Calculated properties

crystal	symmetry	case	method	remark	result	expt.
amorphous Hf70Al21Ti9 oxide	-	-	r²SCAN+rVV10	a learned potential made the glass	isochoric specific heat capacity from harmonic phonons at 500 K 0.385 J g⁻¹ K⁻¹; isochoric specific heat capacity from harmonic phonons at 600 K 0.400 J g⁻¹ K⁻¹	-
B₅P₃AsSb	No. 160	+1.8% [11̄00]/[0001] shear strain	hybrid DFT (HSE06)	-	calculated energy band gap 0.7 eV	-
wurtzite CdO	-	under uniaxial strain of -1% in the [11̄00] direction	DFT (PBEsol)	-	frequency of the lowest Γ-point optical mode (negative values denote imaginary frequencies) 52.96 cm⁻¹	-
Cd₃ZnS₄	No. 215	interstitial Cd, growth conditions giving the lowest defect formation energy	r²SCAN with HSE06 band edges	further charges may be stable	formation energy (charge 0, Fermi level at VBM) 2.83 eV	-
RbLiPu2Br8	P2/m	-	r²SCAN+rVV10 shifted to the HSE06 gap	-	optical absorption edge at 1 μm⁻¹ (direct transitions only) 3.83 eV; calculated absorption threshold measured from the band-gap energy 0.78 eV; optical absorption edge at 10 μm⁻¹ (direct transitions only) 4.97 eV; absorption coefficient at 589 nm from direct transitions 0.00 per μm; maximum theoretical PV efficiency for a 0.5-micrometer-thick absorber (direct absorption only) 1.1 %	-
Ag₂Cr₂O₇	No. 2	-	r²SCAN+rVV10	-	average volume per atom 13 Å³ per atom	volume 13.74 Å³/atom (diffraction)
LaAuZn₂Ge (100) surface	No. 107	8.5 Å thick layer	DFT (r2SCAN)	-	DOS within ~0.2 eV of E_F 0.457 states/eV per atom	-
PrRuSi₂	No. 11	-	DFT (r2SCAN)	-	stiffness coefficient c46 -3.5 GPa	-
Pb3Zn3PoO6(PO4)2	P321	-	DFT (r2SCAN)	-	energy above the ground-state hull 5 meV per atom; cohesion energy 4.41 eV/atom; calculated density 6.73 g cm⁻³; ΔE_f with SOC -1.656 eV/atom	-
NiIrTeO₆	No. 163	-	r²SCAN+U	-	principal EFG component V_zz at the O site -12.6 ×10²¹ V/m²; quadrupole asymmetry parameter for oxygen 0.44; magnitude of the O quadrupole coupling constant 7.81 MHz; frequency of the uppermost O NQR line 2.26 MHz	-
LaPt2B2C	I4/mmm	(100) surface, 5.8 Å film	MVS	-	workfunction 3.9 eV	-
TiIrZnAl	No. 216	-	DFT (r2SCAN)	-	phonon free energy F_ph(50 K) 37 meV per atom; phonon free energy F_ph(100 K) 34 meV per atom; phonon free energy F_ph(200 K) 17 meV per atom; phonon free energy F_ph(298 K) -10 meV per atom; phonon free energy F_ph(600 K) -134 meV per atom; phonon free energy F_ph(1000 K) -357 meV per atom	-
Co₂Fe₅Ni₅	No. 12	-	EAM (force field)	doubtful: it relaxed to a cell whose proportions differ from the given one's by over 8%; without LO-TO splitting	highest optical phonon frequency at Γ 305 cm⁻¹	-
AgZn₂InTe₄	No. 82	-	G0W0 with spin-orbit coupling	-	calculated energy band gap 1.2 eV	-
rhombohedral BaBiO₃	-	O 1s photoelectron line	hybrid DFT (HSE06)	-	core-electron binding energy (CEBE) measured from the VB top 527.53 eV	-
C12H8N4S4Zn	C2/c	(110) surface, ending in H over S (out of CS), S, C (out of CS), S and C	r²SCAN+rVV10	-	surface energy σ 0.1 J/m^2	-
MgZn5SiO8	Immm	-	TM	-	hole effective mass (harmonic mean over directions) 0.890 mₑ	-
LiTl₃F₆	No. 225	-	DFT (r2SCAN)	-	electron DOS mass m_de 5.1 mₑ; conduction band effective density of states N_c at 300 K 2.9e+20 cm⁻³; energy separation between the two lowest conduction bands 1.83 eV; hole effective mass 2.1 mₑ; valence band DOS mass 12 mₑ; effective density of states in the valence band at 300 K 1e+21 cm⁻³	-
CuZn₂GaTe₄	No. 82	-	DFT (r2SCAN)	-	calculated density 5.75 g cm⁻³; E_hull (compound itself excluded from the hull) 6 meV per atom; cohesion energy 2.79 eV/atom	-
La2RhCu3Sb4	P-4m2	-	DFT (r2SCAN)	-	principal EFG component V_zz at the La site -2.14 ×10²¹ V/m²; quadrupole asymmetry parameter for lanthanum 0.36; magnitude of the La quadrupole coupling constant 10.7 MHz; frequency of the uppermost La NQR line 2.26 MHz; principal EFG component V_zz at the Rh site -0.31 ×10²¹ V/m²; quadrupole asymmetry parameter for rhodium 0.00	-
Ni₅CuSi₃	No. 193	-	DFT (r2SCAN)	-	principal EFG component V_zz at the Cu site -1.71 ×10²¹ V/m²; quadrupole asymmetry parameter for copper 0.00; magnitude of the Cu quadrupole coupling constant 9.10 MHz; frequency of the uppermost Cu NQR line 4.55 MHz; principal EFG component V_zz at the Si site 3.41 ×10²¹ V/m²; quadrupole asymmetry parameter for silicon 0.12	-
AgC3N2H6S	P-1	holes	HSE06 + SOC	-	peak relaxation-time-normalized power factor at 300 K 10 ×10¹⁰ W/(m K² s); peak relaxation-time-normalized power factor at 600 K 20 ×10¹⁰ W/(m K² s); peak relaxation-time-normalized power factor at 900 K 24 ×10¹⁰ W/(m K² s)	-
GeO2	C2	-	DFT (PBEsol)	-	average volume per atom 16 Å³ per atom	GeO2 (P42/mnm): volume 9.20 Å³/atom (diffraction)
Be₂Si₂As₃P	No. 5	-	r²SCAN + SOC	-	electrical conductivity per relaxation time σ/τ of the undoped material in its most conductive direction at 600 K 6.4e-05 ×10¹⁸ per Ω m s; electrical conductivity per relaxation time σ/τ of the undoped material in its most conductive direction at 900 K 0.0061 ×10¹⁸ per Ω m s; second-largest principal value of intrinsic σ/τ at 600 K 4.5e-05 ×10¹⁸ per Ω m s; second-largest principal value of intrinsic σ/τ at 900 K 0.0049 ×10¹⁸ per Ω m s; undoped electrical conductivity over relaxation time along the third principal axis at 600 K 4.4e-05 ×10¹⁸ per Ω m s; undoped electrical conductivity over relaxation time along the third principal axis at 900 K 0.0048 ×10¹⁸ per Ω m s	-
Li2TaNbRu2Si2	P-4m2	-	DFT (r2SCAN)	-	energy above the ground-state hull 0.0 meV per atom; cohesion energy 5.49 eV/atom; calculated density 8.35 g cm⁻³; ΔE_f with SOC -0.559 eV/atom	-
amorphous As16Ge14Se70	-	-	r²SCAN+rVV10	a learned potential made the glass; this method failed its lab check; its conductivities tend to be low	Allen-Feldman thermal conductivity at 600 K 0.144 W/m-K	-
ZnIn₂Te₄	No. 111	-	r²SCAN + SOC	The undoped crystal's own electrons and holes change the coefficient by 10 μV/K or more up to 10¹⁸ per cm³ at 900 K, and the second set's often at heavier doping and lower temperature too. Those values hang on the gap, and on giving electrons and holes the same relaxation time. r2SCAN usually makes a gap too narrow. HSE06 gives these bands a gap of 1.23 eV	600 K thermoelectric power (TEP) without doping -413 uV/K; 900 K thermoelectric power (TEP) without doping -315 uV/K	-
La2CuZn7	P-4m2	-	DFT (r2SCAN)	-	plasma energy 4.43 eV; root-mean-square Fermi velocity 5.07 ×10⁵ m/s; ρ·λ 13.8 ×10⁻¹⁶ Ω m²; smallest principal plasma frequency 3.77 eV; maximum plasma frequency 4.73 eV; ρ_0λ along the best axis 11.8 ×10⁻¹⁶ Ω m²	-
MgCd₃S₄	No. 215	substitutional Li on the Cd site	r²SCAN+rVV10 with HSE06 band edges	-	zero-phonon line for electron capture in charge state 0 2.17 eV; Franck-Condon shift d_FC for capture of an electron by a center of charge 0 0.75 eV; average vibrational quantum for electron capture by a centre of charge 0 23 meV; lower bound on the HR factor for electron capture at charge 0 31.9; classical barrier height E_b for radiationless electron capture at defect charge 0 0.68 eV; photoluminescence peak energy for radiative recombination of a conduction-band electron with the defect in charge state 0 1.42 eV	-
LaPt2Zn5	Immm	-	DFT (r2SCAN)	-	unscreened Drude plasma energy 5.13 eV; unscreened plasma energy (minimum over polarisation directions) 4.18 eV; lowest-energy plasmon 11.75 eV; quasi-static Q_LSPR (−ε_1/ε_2) at 633 nm 0.94; absorptance averaged over the solar spectrum in the opaque limit 29 %; visible light transmittance of a 10 nm film 28 %	-
Fe₃Sb₂	No. 12	-	r²SCAN+rVV10	-	E_form 0.2 eV/atom	-
Mg₈PdAu₂	No. 71	-	DFT (r2SCAN)	-	ε′(633 nm) -6.7; imaginary relative permittivity (2nk) at 633 nm 14	-